Crystal & Space group & Functional & Result & experimental value \\
\hline
wurtzite HgS & P63mc & DFT (PBEsol) & D$_{calc}$ 7.564 g/cm^3; mean distance to the closest neighbouring atom 2.547 angstrom; unit-cell parameter a 4.167 angstrom; lattice constant c 6.794 angstrom; minimum nearest-neighbour distance for Hg 2.547 angstrom & HgS (cinnabar, P3121): density = 8.1 g/cm³ \\
AuCu3-type Pt$_{3}$Lu & - & DFT (PBEsol) & D$_{calc}$ 19.38 g/cm^3; mean distance to the closest neighbouring atom 2.845 angstrom; unit-cell parameter a 4.023 angstrom; average Lu-site bond length (12 nearest neighbors) 2.845 angstrom & a = 4.027 Å (X-ray powder diffraction) \\
Li3Cu4Se4 & C2/m & r2SCAN+rVV10 & D$_{calc}$ 5.38 g/cm^3; cohesive energy 3.59 eV per atom; DOS(E$_{F}$) 0.324 per eV per atom & - \\
Rb$_{2}$NiBr$_{2}$Cl$_{2}$ & Cmmm & DFT (r2SCAN) & D$_{calc}$ 3.20 g/cm^3 & - \\
HgBO$_{2}$ & P2$_{1}$/c & r2SCAN+rVV10 & D$_{calc}$ 7.48 g/cm^3; energy relative to competing phases 18 meV per atom; cohesive energy 4.92 eV per atom & - \\
CaTl$_{2}$Pb$_{2}$ & Cmmm & r2SCAN+rVV10 & D$_{calc}$ 10.00 g/cm^3; energy relative to competing phases 20 meV per atom; cohesive energy 2.90 eV per atom; DOS(E$_{F}$) 0.54 per eV per atom & - \\
LiLa4CoO8 & Cmmm & r2SCAN+U & D$_{calc}$ 6.82 g/cm^3; energy relative to competing phases -5 meV per atom & - \\
Na$_{2}$Mg$_{2}$BiSb & P4mm & rev-vdW-DF2 & D$_{calc}$ 4.19 g/cm^3; energy relative to competing phases 2 meV per atom & - \\
Rb2TeSe2 & Imm2 & r2SCAN+rVV10 & D$_{calc}$ 4.57 g/cm^3; cohesive energy 2.89 eV per atom & - \\
Fe$_{11}$O$_{16}$ & P2/m & r2SCAN+U & D$_{calc}$ 4.92 g/cm^3; energy relative to competing phases 27 meV per atom & - \\
Cs$_{2}$PbBr$_{4}$ & I4/mmm & DFT (r2SCAN) & D$_{calc}$ 4.14 g/cm^3 & - \\
ScAlC & Cmcm & DFT (r2SCAN) & D$_{calc}$ 3.06 g/cm^3; cohesive energy 5.45 eV per atom; DOS(E$_{F}$) 0.24 per eV per atom & - \\
AgBaAs & P-6m2 & DFT (PBEsol) & D$_{calc}$ 6.604 g/cm^3; mean distance to the closest neighbouring atom 2.895 angstrom; unit-cell parameter a 4.524 angstrom; lattice constant c 4.540 angstrom; average Ag-site bond length (3 nearest neighbors) 2.612 angstrom & - \\
Na$_{2}$Al$_{2}$O(BO$_{3}$)$_{2}$ & P312 & DFT (r2SCAN) & D$_{calc}$ 2.52 g/cm^3; energy relative to competing phases 6 meV per atom; cohesive energy 5.97 eV per atom & Na2Al2O(BO3)2 (trigonal, P-31c): density = 2.532 g/cm³ (powder, calculated from X-ray cell, X-ray Rietveld refinement) \\
YZr$_{2}$Re & Fm-3m & DFT (r2SCAN) & D$_{calc}$ 9.07 g/cm^3; energy relative to competing phases 296 meV per atom; cohesive energy 5.64 eV per atom; DOS(E$_{F}$) 1.24 per eV per atom & - \\
orthorhombic CaZrO3 & Pnma & DFT (PBE) & D$_{calc}$ 4.53 g/cm^3; energy relative to competing phases -21 meV per atom; cohesive energy 6.79 eV per atom & density = 4.621 g/cm³ (perovskite type, X-ray cell volume) \\
Cs$_{6}$InSb$_{3}$ & P2$_{1}$/m & DFT (PBE) & D$_{calc}$ 4.35 g/cm^3; energy relative to competing phases -56 meV per atom; cohesive energy 1.91 eV per atom & - \\
IrTeI & F-43m & r2SCAN+rVV10 & D$_{calc}$ 8.42 g/cm^3; cohesive energy 4.07 eV per atom & - \\
FeOsO4 & C2/m & r2SCAN+U & D$_{calc}$ 8.07 g/cm^3; energy relative to competing phases 20 meV per atom; DOS(E$_{F}$) 0.03 per eV per atom & - \\
NiMnF$_{4}$ & Pmc2$_{1}$ & r2SCAN+U & D$_{calc}$ 4.18 g/cm^3 & - \\
OsBe$_{3}$B & Cm & DFT (PBE) & D$_{calc}$ 8.19 g/cm^3; energy relative to competing phases 237 meV per atom; cohesive energy 5.18 eV per atom; DOS(E$_{F}$) 0.29 per eV per atom & - \\
SeOCl$_{2}$ & P-1 & r2SCAN+D4 & D$_{calc}$ 2.76 g/cm^3; energy relative to competing phases 6 meV per atom & - \\
Ga$_{3}$S$_{4}$ & Pnnm & DFT (r2SCAN) & D$_{calc}$ 3.58 g/cm^3; energy relative to competing phases 27 meV per atom; cohesive energy 3.68 eV per atom & - \\
Zr$_{4}$AsSBr$_{4}$ & P-3m1 & vdW-DF3-opt2 & D$_{calc}$ 5.58 g/cm^3; energy relative to competing phases 72 meV per atom; DOS(E$_{F}$) 0.30 per eV per atom & - \\